Calculated properties

- NiRhSi<sub>4</sub> (#123): DFT (r2SCAN) coefficient of linear expansion at room temperature averaged over the three principal axes 8.407 ppm/°C, heat-capacity-weighted average of the mode Grüneisen parameters at room temperature 1.679, isobaric heat capacity at room temperature 131.46 J/(mol K), absolute entropy at 298.15 K 133.92 J/(mol K)
- Mn<sub>3</sub>Ir (#123): DFT (r2SCAN) energy above the convex hull 0.0 meV/atom, cohesive energy 4.57 eV atom⁻¹, electronic DOS g(E<sub>F</sub>) 0.37 per eV per atom, band-structure Sommerfeld coefficient γ<sub>band</sub> 3.52 mJ/(mol K²), density 10.67 g cm⁻³, formation energy with SOC -0.359 eV atom⁻¹; vs experiment: Mn3Ir (L12 (AuCu3 type), Pm-3m): density 11070 kg/m³, or 11.07 g/cm³
- BaVP (P4/nmm): r2SCAN+rVV10 energy above the convex hull 92 meV/atom, cohesive energy 4.51 eV atom⁻¹, electronic DOS g(E<sub>F</sub>) 0.17 per eV per atom, band-structure Sommerfeld coefficient γ<sub>band</sub> 1.17 mJ/(mol K²), density 4.55 g cm⁻³
- ZrIrPdSn (#216): DFT (r2SCAN) energy above the convex hull 99 meV/atom, cohesive energy 5.73 eV atom⁻¹, electronic DOS g(E<sub>F</sub>) 0.63 per eV per atom, band-structure Sommerfeld coefficient γ<sub>band</sub> 5.88 mJ/(mol K²), density 11.97 g cm⁻³, formation energy with SOC -0.675 eV atom⁻¹
- BiNF<sub>3</sub> (#15): r2SCAN+rVV10 vibrational contribution to the entropy at 50 K 27.5 J/(mol K), vibrational contribution to the entropy at 100 K 64.0 J/(mol K), vibrational contribution to the entropy at 200 K 122.0 J/(mol K), vibrational contribution to the entropy at 298 K 163.5 J/(mol K), vibrational contribution to the entropy at 600 K 243.0 J/(mol K), vibrational contribution to the entropy at 1000 K 304.0 J/(mol K)
- GdCr<sub>2</sub>Ge<sub>2</sub> (#139), in the unit cell of NpCr<sub>2</sub>Ge<sub>2</sub>: PBEsol+DMFT linear specific heat coefficient γ 76.45 mJ/(mol K²)
- SrRh<sub>2</sub>Zn<sub>3</sub> (#191): DFT (r2SCAN) energy above the convex hull 0.0 meV/atom, cohesive energy 3.31 eV atom⁻¹, electronic DOS g(E<sub>F</sub>) 0.22 per eV per atom, band-structure Sommerfeld coefficient γ<sub>band</sub> 3.12 mJ/(mol K²), density 7.61 g cm⁻³
- Ga<sub>8</sub>BiAs<sub>7</sub> (#216): DFT (r2SCAN) equilibrium volume at room temperature 23.99 Å³ per atom, density at room temperature 5.59 g cm⁻³, bulk modulus without zero-point or thermal effects 66 GPa, bulk modulus B at 0 K 65 GPa, bulk modulus B at room temperature 64 GPa, isobaric heat capacity at room temperature 376 J/(mol K)
- Mg<sub>2</sub>ZrPt<sub>3</sub> (#164): DFT (r2SCAN) energy above the convex hull 36 meV/atom, cohesive energy 5.33 eV atom⁻¹, electronic DOS g(E<sub>F</sub>) 0.47 per eV per atom, band-structure Sommerfeld coefficient γ<sub>band</sub> 6.60 mJ/(mol K²), density 11.92 g cm⁻³, formation energy with SOC -0.940 eV atom⁻¹
- Pd<sub>6</sub>SiSb<sub>2</sub> (#189): DFT (r2SCAN) energy above the convex hull 0.0 meV/atom, cohesive energy 4.35 eV atom⁻¹, electronic DOS g(E<sub>F</sub>) 0.44 per eV per atom, band-structure Sommerfeld coefficient γ<sub>band</sub> 9.45 mJ/(mol K²), density 10.2 g cm⁻³, formation energy with SOC -0.522 eV atom⁻¹
- Ca<sub>4</sub>InSnP<sub>2</sub> (#38): r2SCAN+rVV10 energy above the convex hull 142 meV/atom, cohesive energy 3.68 eV atom⁻¹, electronic DOS g(E<sub>F</sub>) 0.26 per eV per atom, band-structure Sommerfeld coefficient γ<sub>band</sub> 4.96 mJ/(mol K²), density 3.35 g cm⁻³, formation energy with SOC -0.927 eV atom⁻¹
- ScHf<sub>4</sub>In<sub>5</sub> (#123): DFT (r2SCAN) energy above the convex hull 0.0 meV/atom, cohesive energy 4.46 eV atom⁻¹, electronic DOS g(E<sub>F</sub>) 0.54 per eV per atom, band-structure Sommerfeld coefficient γ<sub>band</sub> 12.7 mJ/(mol K²), density 10.3 g cm⁻³, formation energy with SOC -0.319 eV atom⁻¹
- Y<sub>3</sub>Mg<sub>9</sub>Pd<sub>2</sub> (#71): DFT (r2SCAN) energy above the convex hull 94 meV/atom, cohesive energy 2.81 eV atom⁻¹, electronic DOS g(E<sub>F</sub>) 0.77 per eV per atom, band-structure Sommerfeld coefficient γ<sub>band</sub> 25.5 mJ/(mol K²), density 3.61 g cm⁻³
- LaCoAs<sub>2</sub> (#65): DFT (r2SCAN) energy above the convex hull 105 meV/atom, cohesive energy 4.52 eV atom⁻¹, electronic DOS g(E<sub>F</sub>) 0.45 per eV per atom, band-structure Sommerfeld coefficient γ<sub>band</sub> 4.20 mJ/(mol K²), density 7.01 g cm⁻³
- Ti<sub>2</sub>CrPt<sub>9</sub> (#123): DFT (r2SCAN) energy above the convex hull 0.0 meV/atom, cohesive energy 6.08 eV atom⁻¹, electronic DOS g(E<sub>F</sub>) 0.66 per eV per atom, band-structure Sommerfeld coefficient γ<sub>band</sub> 18.6 mJ/(mol K²), density 17.55 g cm⁻³, formation energy with SOC -0.724 eV atom⁻¹
- Ca<sub>0.55</sub>Al<sub>0.45</sub> metallic glass: DFT (r2SCAN) (remark: a learned potential made the glass) vibrational entropy at room temperature 4.22 k_B per atom, zero-point energy 29.9 meV/atom
- Mg<sub>2</sub>NiGaO<sub>6</sub> (#146): PBEsol+DMFT linear specific heat coefficient γ 8.64 mJ/(mol K²)
- NiAgCu<sub>2</sub> (#139): PBEsol+DMFT linear specific heat coefficient γ 5.868 mJ/(mol K²)
- La8PdGa2 (C2/m): DFT (r2SCAN) energy above the convex hull 29 meV/atom, cohesive energy 4.16 eV atom⁻¹, electronic DOS g(E<sub>F</sub>) 0.76 per eV per atom, band-structure Sommerfeld coefficient γ<sub>band</sub> 19.6 mJ/(mol K²), density 6.68 g cm⁻³
- wurtzite GaN: DFT (r2SCAN) coefficient of linear expansion at room temperature averaged over the three principal axes 3.477 ppm/°C, heat-capacity-weighted average of the mode Grüneisen parameters at room temperature 0.804, isobaric heat capacity at room temperature 35.14 J/(mol K), absolute entropy at 298.15 K 32.08 J/(mol K); vs experiment: linear thermal expansion coefficient 5.59 10⁻⁶/K (hexagonal, used for in-plane mismatch), heat capacity 35.4 J/(mol K) (single crystal, 298 K, DSC), standard entropy 36.4 J/(mol K) (at 298 K, by low-temperature heat-capacity calorimetry)
- Mo<sub>4</sub>Au<sub>3</sub>O<sub>12</sub> (#204), (001)-plane biaxial strain: +2%: PBEsol+DMFT linear specific heat coefficient γ 19.46 mJ/(mol K²)
- Mo<sub>2</sub>CrFe<sub>3</sub> (#166): DFT (r2SCAN) energy above the convex hull 199 meV/atom, cohesive energy 4.59 eV atom⁻¹, electronic DOS g(E<sub>F</sub>) 1.17 per eV per atom, band-structure Sommerfeld coefficient γ<sub>band</sub> 16.56 mJ/(mol K²), density 8.85 g cm⁻³
- TiFeCoGa(110) surface (#216), film thickness 8.1 Å: PBEsol+DMFT linear specific heat coefficient γ 14.980 mJ/(mol K²)
- fluorite-type AuIn<sub>2</sub>: r2SCAN, harmonic, at constant volume molar heat capacity at constant volume at 298 K (harmonic, r²SCAN) 73.5 J/(mol K)